Simulation summary

BaCa<sub>3</sub>S<sub>4</sub> (P4/mmm), at 2 GPa
functional: BEEF-vdW
calculated smallest direct gap: 2.347 eV

InScSeTe2 (R-3m)
functional: LDA
remark: doubtful: the gap is so narrow that the bands may be crossed or inverted
calculated smallest direct gap: 0.788 eV

Ag2HgGeSe3Te (Cm)
functional: HSE06
calculated smallest direct gap: 0.465 eV
hole mass (harmonic mean over directions): 0.174 m_e

Ge<sub>2</sub>N<sub>2</sub>O (Cmc2<sub>1</sub>), (001) in-plane biaxial strain of +1.6%
functional: DD-RSH-CAM
calculated smallest direct gap: 5.613 eV

Rb<sub>2</sub>InSbI<sub>6</sub> (R3), at 1 GPa
functional: HSE06
calculated smallest direct gap: 0.684 eV

BaLaNO (R3m), +1.5% (10-10) biaxial strain, out-of-plane dimension fixed
functional: ωB97X
calculated smallest direct gap: 6.788 eV

elpasolite Cs<sub>2</sub>AgBiCl<sub>6</sub>
functional: PBEsol
calculated smallest direct gap: 2.666 eV

Mg<sub>5</sub>CdO<sub>6</sub> (P-6m2)
functional: HSE06
calculated smallest direct gap: 3.270 eV
median energy of the optical transitions: 11.85 eV

AgMg<sub>2</sub>GaO<sub>4</sub> (I-42m), +1.12% [001]/[100] shear strain
functional: PBEsol
calculated smallest direct gap: 1.271 eV

ZnCdSeTe (P3m1)
functional: GW (G₀W₀@r2SCAN)
calculated smallest direct gap: 1.837 eV

scheelite-type BaWO<sub>4</sub> (I4<sub>1</sub>/a), (001) in-plane biaxial strain of +2%
functional: HSE06
calculated smallest direct gap: 6.327 eV

Al<sub>5</sub>P<sub>2</sub>As<sub>3</sub> (I-4m2), (110) in-plane biaxial strain of +1%
functional: HSE06
calculated smallest direct gap: 2.207 eV

BaMgYTaO<sub>6</sub> (F-43m)
functional: sX-LDA
calculated smallest direct gap: 4.316 eV

B-type Sc<sub>2</sub>O<sub>3</sub>
functional: evGW@r2SCAN
calculated smallest direct gap: 6.734 eV
measured: Sc2O3 (Ia-3): band gap 6.3 eV

monoclinic MgCd₃SeSTe₂ (Cm, #8)
functional: BLYP
calculated smallest direct gap: 0.932 eV

Hg<sub>4</sub>SSe<sub>2</sub>Te (Pmm2), keeping the Cd<sub>4</sub>SSe<sub>2</sub>Te lattice
functional: HISS
calculated smallest direct gap: 0.170 eV

fergusonite YNbO<sub>4</sub> (C2/c)
functional: DD-RSH-CAM
calculated smallest direct gap: 6.689 eV
measured: optical gap 4.4 eV (at an unstated temperature, from Tauc plots of transmittance, on a single crystal)

K<sub>5</sub>AgO<sub>2</sub>S (P4/mmm), keeping the K<sub>5</sub>AuO<sub>2</sub>S lattice
functional: HSE06
calculated smallest direct gap: 2.965 eV

Rb<sub>4</sub>SeTe (R-3m)
functional: HSE06
calculated smallest direct gap: 2.647 eV

TlSe-type InGaSe<sub>2</sub>, (001) in-plane biaxial strain of +2.4%
functional: HSE06
calculated smallest direct gap: 0.471 eV
energy relative to the unstrained cell: 4.842 meV/atom
mean in-plane stress, positive in tension: 1.177 GPa

Cs2SrSnGeTe4 (Cm)
functional: evGW0@r2SCAN
calculated smallest direct gap: 1.734 eV

Ba2CdAsBi (Cmc21)
functional: HSE06
calculated smallest direct gap: 0.399 eV

Al3B2As5 (R3m), -1.2% biaxial strain in the (10-10) plane
functional: MS0
calculated smallest direct gap: 0.961 eV

GaMoO<sub>4</sub>F (100) (P4/nmm), 6.8 Å thick film
functional: HSE06
calculated smallest direct gap: 5.134 eV

Lu2H2ClI3 (P3m1)
functional: LDA
calculated smallest direct gap: 2.900 eV

Ag<sub>3</sub>AlGa<sub>2</sub>O<sub>6</sub> (C2/m), +2% [001] uniaxial strain
functional: QSGW
calculated smallest direct gap: 3.261 eV

CsRbCaCl<sub>4</sub> (I4mm), +2.4% (001) biaxial strain, out-of-plane dimension fixed
functional: r2SCANh+SOC
calculated smallest direct gap: 6.295 eV

Ag<sub>2</sub>WS<sub>4</sub> (I-42m), keeping the Ag<sub>2</sub>WSe<sub>4</sub> lattice
functional: HSE06
calculated smallest direct gap: 2.510 eV

ScAgCr<sub>2</sub>O<sub>8</sub> (I-4m2), at 7.5 GPa
functional: DD-r2SCANH
calculated smallest direct gap: 1.494 eV

LaSc<sub>2</sub>InN<sub>4</sub> (Pmmm)
functional: HSE06
calculated smallest direct gap: 1.335 eV

Sc<sub>2</sub>CF<sub>2</sub> (P-3m1)
functional: HSE06+D3(BJ)
calculated smallest direct gap: 2.385 eV
shear modulus (Hill average): 67.95 GPa
Young's modulus (Hill average): 162.1 GPa
elastic constant C11: 293.2 GPa
elastic constant C12: 78.77 GPa
elastic constant C13: 60.69 GPa

Ca<sub>2</sub>SSe (R-3m), +1.5% [0001] uniaxial strain
functional: DD-PBE0
calculated smallest direct gap: 4.193 eV